Simulation summary

r2SCAN run on BaSrLaRuO6 (R3), -1.5% uniaxial strain along [11-20] (remark: not the ground state) finished: lowest optical-branch frequency at the BZ center (negative for an imaginary mode) = 68.50 cm^-1
r2SCAN run on WB2 (R-3m, No. 166) finished: bulk elastic modulus = 322 GPa; vs lab value: WB2 (P63/mmc): bulk modulus 349 GPa (powder, ultrasonic)
r2SCAN+rVV10 run on In2Ge2O7(010) [C2/m]/HfO2(001) [P4_2/nmc] stack finished: ideal work of separation = 1.73 J/m², shortest interatomic distance across the interface = 2.07 angstrom, interface dipole Δ = -0.68 eV
PBEsol run on MnF3 (C2/c), spins parallel finished: density of states within about 0.4 eV of the Fermi energy = 0.144 states/eV per atom, spin polarisation in the vicinity of the Fermi level = 99.61 %, highest spin moment of any atom = 3.707 μ_B; vs lab value: MnF3 (monoclinic, C2/c): ordered moment 4 μB (for Mn, neutron diffraction)